Simulation summary

[PET-MAD, harmonic, at constant volume, on a structure that the potential relaxed and DFT didn't] YGa3N4 in Cmc21, orthorhombic: harmonic heat capacity at 298 K by a learned potential = 148.0 J/(mol K)
[r2SCAN] HfPd14Zn in P4/mmm, tetragonal: E_above_hull = 26 meV atom⁻¹, atomisation energy per atom = 4.40 eV per atom, Fermi-level density of states = 0.88 per eV per atom, unenhanced Sommerfeld coefficient γ = 33.3 mJ/(mol K²), calculated density = 11.93 g/cm³, energy of formation including the spin-orbit interaction = -0.320 eV per atom
[r2SCAN] MgHfZn2 in P4/mmm, tetragonal: E_above_hull = 50 meV atom⁻¹, atomisation energy per atom = 2.92 eV per atom, Fermi-level density of states = 0.45 per eV per atom, unenhanced Sommerfeld coefficient γ = 4.20 mJ/(mol K²), calculated density = 7.97 g/cm³, energy of formation including the spin-orbit interaction = -0.164 eV per atom
[r2SCAN+rVV10] melt-quenched amorphous ZnO-SnO2 (molar ratio 54:46) (remark: a learned potential made the glass): lattice vibrational entropy at 300 K = 2.57 k_B per atom, vibrational zero-point energy = 63.5 meV atom⁻¹
[r2SCAN] Sr2Au3Sb in Fmmm, orthorhombic: E_above_hull = 43 meV atom⁻¹, atomisation energy per atom = 3.60 eV per atom, Fermi-level density of states = 0.33 per eV per atom, unenhanced Sommerfeld coefficient γ = 4.74 mJ/(mol K²), calculated density = 9.13 g/cm³, energy of formation including the spin-orbit interaction = -0.859 eV per atom
[PBEsol+DMFT] Ba3NiRu2Ir3Sb6 in F222, orthorhombic: electronic specific heat coefficient = 23.84 mJ/(mol K²)
[r2SCAN] KNaGdNbO5 in P4/nmm, tetragonal: CV at 50 K = 38.7 J/(mol K), CV at 100 K = 90.9 J/(mol K), CV at 200 K = 151.2 J/(mol K), CV at 298 K = 180.9 J/(mol K), CV at 600 K = 210.6 J/(mol K), CV at 1000 K = 219.6 J/(mol K)
[r2SCAN] Mo2Rh3Ir3 in Amm2, orthorhombic: E_above_hull = 0.0 meV atom⁻¹, atomisation energy per atom = 6.44 eV per atom, Fermi-level density of states = 0.67 per eV per atom, unenhanced Sommerfeld coefficient γ = 12.72 mJ/(mol K²), calculated density = 15.76 g/cm³, energy of formation including the spin-orbit interaction = -0.323 eV per atom
[PBEsol+DMFT] SnHfV2S8 in P2/m, monoclinic, lattice parameters set to SnHfNb2S8 values: electronic specific heat coefficient = 73.01 mJ/(mol K²)
[PBEsol+DMFT] CrCo in Pmma, orthorhombic: electronic specific heat coefficient = 6.508 mJ/(mol K²)
[r2SCAN] Sr2Ca2Mg3 in Cmmm, orthorhombic: E_above_hull = 91 meV atom⁻¹, atomisation energy per atom = 1.84 eV per atom, Fermi-level density of states = 0.79 per eV per atom, unenhanced Sommerfeld coefficient γ = 13.02 mJ/(mol K²), calculated density = 2.11 g/cm³
[PBEsol+DMFT] TiAl5(010) surface in C2/m, monoclinic, 4.3-Å-thick slab: electronic specific heat coefficient = 6.522 mJ/(mol K²)
[r2SCAN+rVV10] melt-quenched amorphous As17Te13Se58S12 (at.%) (remark: a learned potential made the glass): lattice vibrational entropy at 300 K = 5.21 k_B per atom, vibrational zero-point energy = 25.8 meV atom⁻¹
[r2SCAN+U] Zn2Co3O8 in P-1, triclinic: CV at 50 K = 23 J/(mol K), CV at 100 K = 74 J/(mol K), CV at 200 K = 170 J/(mol K), CV at 298 K = 230 J/(mol K), CV at 600 K = 295 J/(mol K), CV at 1000 K = 313 J/(mol K)
[r2SCAN+rVV10] melt-quenched amorphous Si13Sb32Te55 (at.%) (remark: a learned potential made the glass): lattice vibrational entropy at 300 K = 5.60 k_B per atom, vibrational zero-point energy = 22.5 meV atom⁻¹
[r2SCAN] BaZnO2 in P3121: equilibrium volume at 300 K = 16.99 Å^3/atom, crystal density (300 K) = 5.73 g/cm³, static-lattice bulk modulus = 93 GPa, K(T = 0 K) = 91 GPa, K(T = 300 K) = 89 GPa, constant-pressure heat capacity at 300 K = 87.6 J/(mol K) [experiment: volume = 17.00 Å³/atom (diffraction)]